compound & space group & case & functional & remark & result & lab value \\
\hline
Ca₂Ni₄ZnGa₃ & P4̄m2, no. 115 & - & r2SCAN & - & mean Bader basin volume (Ca) 13.3 Å³; mean Bader basin volume (Ni) 17.1 Å³; mean Bader basin volume (Zn) 15.8 Å³; mean Bader basin volume (Ga) 17.6 Å³ & - \\
Li8Hf3TiN8 & Pm & - & r2SCAN & - & density 6.47 g/cm³; energy above competing phases 17 meV/atom; cohesive energy 5.05 eV/atom & - \\
Cr3IrN & Pm-3m & (111) surface, ending in half a plane of N over Cr3Ir & r2SCAN & - & tensile surface stress averaged over directions 0.4 N/m & - \\
C₁₅H₁₅N₃O₅S & P1̄, no. 2 & - & r2SCAN+rVV10 shifted to the HSE06 gap & - & onset of direct absorption at 1 per μm 4.76 eV; calculated onset above band gap 0.04 eV; onset of direct absorption at 10 per μm 4.76 eV; direct absorption at 589 nm 0.00 per μm; efficiency of an ideal solar cell 0.5 μm thick by direct absorption 0.0 % & - \\
ordered Cd₀.₈Hg₀.₂O & I4/m, no. 87 & - & HSE06 & - & formation energy -0.8 eV/atom & - \\
Sc₂Zr₃Fe₂ & C2/m, no. 12 & - & r2SCAN & - & volume 20 Å³/atom & - \\
K2HgSeTe & P21/m & (010) surface, 9.1 Å film & PBEsol & - & surface energy 0.3 J/m2 & - \\
K₃P & P6₃/mmc, no. 194 & - & HSE06 & - & volume 35 Å³/atom & - \\
AlAs₀.₃₁₂₅Sb₀.₆₈₇₅/GaSb heterojunction, strained to InAs (110) & - & - & HSE06 + spin-orbit coupling & - & electron barrier from the first layer into the second -0.271 eV; hole barrier from the first layer into the second -0.592 eV; calculated first layer's gap 1.48 eV; calculated second layer's gap 0.619 eV & - \\
rhombohedral V₂O₃ & - & - & HSE06 & doubtful: it includes the strain energy of another functional's geometry & formation energy -2.8 eV/atom & formation enthalpy = -1300 kJ/mol (298 K) \\
Ti8InBi2 & C2/m & - & r2SCAN & - & log moment slope with log volume 1.64; hydrostatic bulk modulus 97.7 GPa & - \\
AuSr on amorphous Al2O3 & - & - & r2SCAN & a learned potential made the glass & work function of the parted electrode 2.49 eV; unrelaxed work of separation 1.71 J/m² & - \\
Rb₂CO₃ & P2₁/c, no. 14 & - & r2SCAN & - & energy above hull 0.0 meV/atom; cohesive energy 4.82 eV/atom; density 3.56 g/cm³ & density = 3.47 g/cm³ \\
Ba2RuMgN & P4/mmm & - & SevenNet-0 (machine-learned potential) & - & shear modulus (Hill average) 16.23 GPa; Young's modulus (Hill average) 43.43 GPa; elastic constant C11 55.97 GPa; elastic constant C12 17.37 GPa; elastic constant C13 34.86 GPa; elastic constant C33 187.3 GPa & - \\
Mn₃P & I4̄, no. 82 & +1.6% [001] uniaxial strain & BEEF-vdW & doubtful: the run may have ended in a false, metastable or unconverged electronic or spin state & magnetic moment 0.1 μB/atom & - \\
HfPdCuIn & F-43m & (110) surface & r2SCAN & - & work function 4.3 eV & - \\
AcV₃(BO₃)₄ & R3, no. 146 & - & r2SCAN+U & - & mean Bader charge (Ac) 2.36 e; mean Bader charge (V) 2.03 e; mean Bader charge (B) 2.42 e; mean Bader charge (O) -1.51 e & - \\
Ca₅(PO₄)₃F & P6₃/m, no. 176 & electrons as charge carriers & HSE06 + spin-orbit coupling & - & highest power factor over relaxation time (300 K) 2.9 ×10¹⁰ W/(m K² s); highest power factor over relaxation time (600 K) 8.0 ×10¹⁰ W/(m K² s); highest power factor over relaxation time (900 K) 14 ×10¹⁰ W/(m K² s) & - \\
Mg₂Cd₂STe₃ & Cm, no. 8 & P = 0.5 GPa & PBEsol & doubtful & static dielectric constant 9 & - \\
AuAlTe₂ & I4̄2d, no. 122 & - & LDA & - & volume 29 Å³/atom & - \\
ScIr₄ZnGa₂ & P4/mmm, no. 123 & - & r2SCAN & metallic, and in good metals electrons carry most of the heat & bulk over shear modulus 2.20; longitudinal sound speed 4.96 km/s; transverse sound speed 2.64 km/s; mean sound speed 2.95 km/s; Debye temperature 362 K; minimum lattice thermal conductivity 0.97 W/(m K) & - \\
(101̄0) Ti₃W₃Al₂ surface & R32, no. 155 & 6.1 Å thick film & HSEsol & doubtful: it includes the strain energy of another functional's geometry & surface energy 2.6 J/m2 & - \\
hexagonal MnCoGe & P63/mmc & - & HSE06 & - & density of states within about 0.2 eV of the Fermi level 0.309 states/eV per atom; spin polarisation near the Fermi level -20.70 %; largest spin moment on one atom 3.973 μB & ordered moment = 2.4 μB (hexagonal Ni2In-type, for Mn, NMR) \\
(100) Zr₂Te surface & C2/m, no. 12 & 22.8 Å thick film & HSE06 & - & calculated band gap 0.0 eV & - \\